{"compound": "Ni2RhGe", "space_group": "Fmmm", "method": "DFT (r2SCAN)", "R(450 nm) [%]": 59, "R(550 nm) [%]": 62, "R(633 nm) [%]": 61, "R(650 nm) [%]": 61}
{"compound": "Mn₃Pd₁₂Pt", "space_group": "P4/mmm", "method": "DFT (r2SCAN)", "shear modulus [GPa]": 60.7, "Young's modulus E [GPa]": 163, "lateral contraction ratio ν": 0.34, "calculated density [g/cm^3]": 11.4, "K [GPa]": 173, "AU": 1.1}
{"compound": "wurtzite CdTe", "space_group": "P63mc", "system": "-1% uniaxial strain along [0001]", "method": "DFT (PBEsol)", "remark": "without LO-TO splitting", "maximum zone-center phonon frequency (no LO-TO splitting) [1/cm]": 147, "experimental value": "unstrained CdTe (F-43m): highest zone-centre phonon = 141 cm⁻¹ (Raman scattering)"}
{"compound": "GeTiO₄", "space_group": "Cc", "system": "constrained to the GeSiO₄ lattice", "method": "r²SCAN+D3(BJ)", "wavenumber of the lowest-lying optical phonon at the Brillouin zone centre (negative if imaginary) [1/cm]": 10.73, "⟨ε∞⟩": 3.164, "n_avg (long-wavelength limit, mean over directions)": 1.779}
{"compound": "ordered BiSbSTe₀.₅Se₁.₅", "space_group": "Cm", "method": "r²SCAN+D3(BJ)", "calculated density [g/cm^3]": 6.416, "mean nearest-neighbor separation [Å]": 2.765, "cell length a [Å]": 19.67, "lattice constant b [Å]": 4.091, "c-axis lattice parameter [Å]": 7.063, "β (conventional cell) [degrees]": 96.81}
{"compound": "Ba₂Mn₂Sb₂O", "space_group": "P6₃/mmc", "method": "r²SCAN+rVV10", "rms vibrational amplitude of barium along a single axis at T = 298 K [Å]": 0.099, "rms vibrational amplitude of manganese along a single axis at T = 298 K [Å]": 0.097, "rms vibrational amplitude of antimony along a single axis at T = 298 K [Å]": 0.095, "rms vibrational amplitude of oxygen along a single axis at T = 298 K [Å]": 0.100}
{"compound": "ZnPdO3", "space_group": "R-3", "system": "at 300 K", "method": "DFT (r2SCAN)", "lattice thermal conductivity (κl) along [100] [W m-1 K-1]": 13, "LTC along the b-axis [W m-1 K-1]": 13, "κL along c [W m-1 K-1]": 8.0}
{"compound": "Ba₂Au₃AlGe₄", "space_group": "P-4m2", "method": "DFT (r2SCAN)", "ρλ along the worst axis [×10⁻¹⁶ Ω m²]": 53.2}
{"compound": "LuZrGe₄", "space_group": "Amm2", "method": "DFT (r2SCAN)", "imaginary dielectric function ε2 (interband only) at 3 eV": 18, "imaginary dielectric function ε2 (interband only) at 5 eV": 12}
{"compound": "YRhBi", "space_group": "F-43m", "method": "DFT (r2SCAN)", "Y 4d projected DOS at the Fermi level (states/eV per Y atom)": 0.91, "Rh 4d projected DOS at the Fermi level (states/eV per Rh atom)": 0.97, "Bi 6s projected DOS at the Fermi level (states/eV per Bi atom)": 0.016, "Bi 6p projected DOS at the Fermi level (states/eV per Bi atom)": 0.78}
{"compound": "V₆AlSn", "space_group": "Pm-3", "system": "Ga-for-Al substitution (Ga_Al), substitution level 1/4", "method": "DFT (r2SCAN)", "remark": "doubtful: the cells may be in different spin or electronic states, so their differences needn't come from the stated change", "density of states within about 0.4 eV of the Fermi energy [states/eV per atom]": 1.114}
{"compound": "Ru(HF₂)F₃", "space_group": "C2/c", "method": "r²SCAN+rVV10", "4d-projected electron count per Ru site in the occupied bands": 5.6, "normalized first moment of the occupied Ru 4d projected density of states about the VBM [eV]": -3.31, "1s-projected electron count per H site in the occupied bands": 0.3, "normalized first moment of the occupied H 1s projected density of states about the VBM [eV]": -8.52, "2p-projected electron count per F site in the occupied bands": 5.5, "normalized first moment of the occupied F 2p projected density of states about the VBM [eV]": -4.45}
{"compound": "LaIrSbO₆", "space_group": "P312", "method": "hybrid DFT (HSE06)", "density of states within about 0.4 eV of the Fermi energy [states/eV per atom]": 0.031, "spin polarization around the Fermi energy [%]": -85.53, "largest on-site spin moment [Bohr magnetons]": 0.618}
{"compound": "Zn₃MnS₄", "space_group": "P3m1", "method": "HSE06, on the structure from r²SCAN, of the electrons alone, at long wavelengths", "refractive index anisotropy (Δn)": 0.012, "refractive index (RI)": 2.262}
{"compound": "C14 WBe2", "space_group": "P63/mmc", "method": "DFT (r2SCAN)", "calculated E_gap [eV]": 0.00}
{"compound": "Nb3TeI3Cl4", "space_group": "P3m1", "method": "r²SCAN+rVV10", "volume [Å³ per atom]": 27.9}
{"compound": "Nb₃VTe₆", "space_group": "P6₃22", "method": "r²SCAN+rVV10", "shear modulus [GPa]": 49.0, "Young's modulus E [GPa]": 118, "lateral contraction ratio ν": 0.20, "calculated density [g/cm^3]": 7.37, "K [GPa]": 65.4, "AU": 0.24}
{"compound": "Cr₃C₂ (trichromium dicarbide)", "space_group": "Pnma", "method": "DFT (r2SCAN)", "shear modulus [GPa]": 183, "Young's modulus E [GPa]": 437, "lateral contraction ratio ν": 0.20, "calculated density [g/cm^3]": 6.71, "K [GPa]": 239, "AU": 0.12, "experimental value": "shear modulus = 182 GPa (polycrystal, ultrasonic interferometry), Young's modulus = 373 GPa (orthorhombic, ceramic), Poisson's ratio = 0.26 (polycrystal, ultrasonic interferometry), density = 6.68 g/cm³ (orthorhombic, X-ray density), bulk modulus = 319 GPa (polycrystal, ultrasonic interferometry)"}
{"compound": "W (110) [Im-3m]/GaP (110) [F-43m] interface", "method": "r²SCAN+rVV10", "minimum interfacial distance [Å]": 2.38, "dipole-induced potential shift at the interface [eV]": 0.62}
{"compound": "AgPtTe₄", "space_group": "C2/m", "method": "r²SCAN+rVV10", "Ag 4d projected DOS at the Fermi level (states/eV per Ag atom)": 0.13, "Pt 5d projected DOS at the Fermi level (states/eV per Pt atom)": 0.21, "Te 5s projected DOS at the Fermi level (states/eV per Te atom)": 0.021, "Te 5p projected DOS at the Fermi level (states/eV per Te atom)": 0.51}
{"compound": "B1 muriate of potash", "system": "conduction electrons", "method": "HSE06+SOC", "absolute Seebeck coefficient S(T = 600 K) at doping level N = 1e+18 cm⁻³ [μV/K]": -478, "absolute Seebeck coefficient S(T = 600 K) at doping level N = 1e+19 cm⁻³ [μV/K]": -283, "absolute Seebeck coefficient S(T = 600 K) at doping level N = 1e+20 cm⁻³ [μV/K]": -113}
{"compound": "Sr3Ag2In", "space_group": "P4/mmm", "method": "DFT (r2SCAN)", "L* (CIELAB colour)": 77, "CIE a*": -7, "b* value": 3, "metric chroma C*ab": 7}
{"compound": "Li₂MnSiO₄ (dilithium manganese silicate)", "space_group": "Pc", "method": "r²SCAN+U", "11 component of the elastic stiffness tensor in Voigt notation [GPa]": 150, "12 component of the elastic stiffness tensor in Voigt notation [GPa]": 60.6, "13 component of the elastic stiffness tensor in Voigt notation [GPa]": 54.6, "22 component of the elastic stiffness tensor in Voigt notation [GPa]": 158, "23 component of the elastic stiffness tensor in Voigt notation [GPa]": 64.7, "33 component of the elastic stiffness tensor in Voigt notation [GPa]": 132}
{"compound": "V₅Ge₃", "space_group": "P6₃/mcm", "method": "DFT (r2SCAN)", "⟨q_Bader⟩(V) [e]": 0.82, "⟨q_Bader⟩(Ge) [e]": -1.37}